Calculated properties

Compound  Space group  Case  Functional  Remark  Result  lab value
CaZnGe₂  No. 11  -  r2SCAN meta-GGA  -  E_form -0.4 eV per atom  -
Ba₅La₃Te₈  No. 166  -  r²SCAN+rVV10  -  average volume of barium atoms by Bader partitioning 29.2 Å^3; average volume of lanthanum atoms by Bader partitioning 25.5 Å^3; average volume of tellurium atoms by Bader partitioning 49.8 Å^3  -
GeOF2  C2/m  -  r²SCAN+rVV10  -  E_above_hull 78 meV per atom; cohesive energy E_c 4.42 eV per atom; density ρ 4.06 g/cm³  -
CaLa₂Ga₃  No. 123  -  r2SCAN meta-GGA  -  product of resistivity and electron mean free path along the least favourable axis 18.6 ×10⁻¹⁶ Ω m²  -
ScCu₂Zn₄  No. 139  -  r2SCAN meta-GGA  -  unscreened Drude plasma energy 5.28 eV; unscreened plasma energy (minimum over polarisation directions) 5.02 eV; energy of the lowest-lying plasmon 13.35 eV; plasmonic FOM (−Re ε/Im ε) at 633 nm 0.19; opaque-surface solar absorptance α_sol 38 %; luminous transmittance T_lum for a 10 nm thin film 26 %  -
GdLu₃S₆  No. 11  at T = 300 K  r2SCAN meta-GGA  -  lattice thermal conductivity along the a axis within a single 100 nm grain 1.5 W/m-K; b-axis lattice thermal conductivity of a single 100 nm grain 3.2 W/m-K; lattice thermal conductivity along the c axis within a single 100 nm grain 1.9 W/m-K  -
KPrSiSe4  P21  -  HSE06 hybrid DFT  4f levels left out  calculated bandgap energy 3.0 eV  -
Hf₂ZnAl₃  No. 166  -  r2SCAN meta-GGA  -  elastic shear modulus 107 GPa; tensile modulus 250 GPa  -
HfNb2VC4  P4/mmm  -  DFT (PBEsol)  -  lowest q = 0 optical phonon frequency ν_opt (minus sign if imaginary) 178.2 cm^-1  -
gamma-Mg₂GeO₄  -  -3% axial strain in the [001] direction  HSE06 hybrid DFT  -  V/N 10 A^3/atom  unstrained Mg2GeO4 (Fd-3m): volume = 10.01 Å³/atom (diffraction)
MnGe₂Cl₆  No. 12  -  r²SCAN+U+rVV10 shifted to the HSE06 gap  -  n_∞ 2.10; ion-clamped dielectric constant 4.42; refractive index at 589 nm 2.18; long-wavelength birefringence 0.119; Δn(589 nm) 0.134; Abbe value 21  -
CuHg₂BSe₄  No. 82  -  r2SCAN meta-GGA  -  N(E_F) including spin-orbit coupling 0.001 per eV per atom  -
Ba₄Bi₃InO₁₂  No. 229  -  r2SCAN meta-GGA  -  imaginary dielectric function ε_2 (interband only) at 0.5 eV 32; imaginary dielectric function ε_2 (interband only) at 0.75 eV 10; imaginary dielectric function ε_2 (interband only) at 1 eV 2.8; imaginary dielectric function ε_2 (interband only) at 1.25 eV 1.3; imaginary dielectric function ε_2 (interband only) at 1.5 eV 0.93; imaginary dielectric function ε_2 (interband only) at 2 eV 0.24  -
Sc2SeS  R-3m  -  r2SCAN meta-GGA  -  density ρ 4.39 g/cm³; energy above the convex hull of competing phases 41 meV per atom; cohesive energy E_c 5.36 eV per atom; electronic density of states at the Fermi level N(E_F) 0.48 per eV per atom  -
NaReBr₆  No. 12  -  r2SCAN meta-GGA  -  magnetic Curie temperature 171 K; magnetic transition temperature (MFA) 238 K; T_CW 238 K; magnon energy bandwidth 110 meV  -
K₃Nb₃O₆(BO₃)₂  No. 157  -  r2SCAN meta-GGA  -  density ρ 3.82 g/cm³; energy above the convex hull of competing phases -10 meV per atom; cohesive energy E_c 6.16 eV per atom  -
Sc₄ZrRu₅  No. 123  -  r2SCAN meta-GGA  -  V/N 16 A^3/atom  -
ZrPd₂Sb  No. 194  (101̄0) facet, t_film = 11.5 Å  HSE03  -  calculated bandgap energy 0.0 eV  -
Ta₂O₅  No. 65  at a pressure of 1.5 GPa  r2SCAN meta-GGA  -  V/N 14 A^3/atom  Ta2O5 (Pmmm) at ambient pressure: volume = 12.73 Å³/atom (diffraction)
Mo₀.₇₅Nb₀.₂₅Se₂  No. 194  random solid solution  r²SCAN+rVV10  -  E_form -0.8 eV per atom  -
La7Y5Nb4O28  Pm  -  r²SCAN shifted to the HSE06 gap  -  RI at 589 nm (along b) 2.08; RI at 589 nm (almost normal to the bc plane) 2.12; index of refraction at 589 nm for light polarized 3° from the c-axis 2.14  -
orthorhombic BaSi2  Pnma  -  DD-RSH-CAM with spin-orbit coupling  -  calculated bandgap energy 1.4 eV  band gap = 1.3 eV
Sn2O3  C2/m  -  r²SCAN+rVV10  -  hole effective mass along the b axis 0.55 m_0; m* of holes at 3° from the c-axis 1.0 m_0; m_h* (3° from a*) 9.1 m_0  -
Sr2BiSbS5  Cmc21  -  HSE06 hybrid DFT  -  calculated smallest direct gap 0.99 eV; calculated E_g (with SOC) 0.25 eV; calculated minimum vertical band gap in the presence of SOC 0.93 eV  -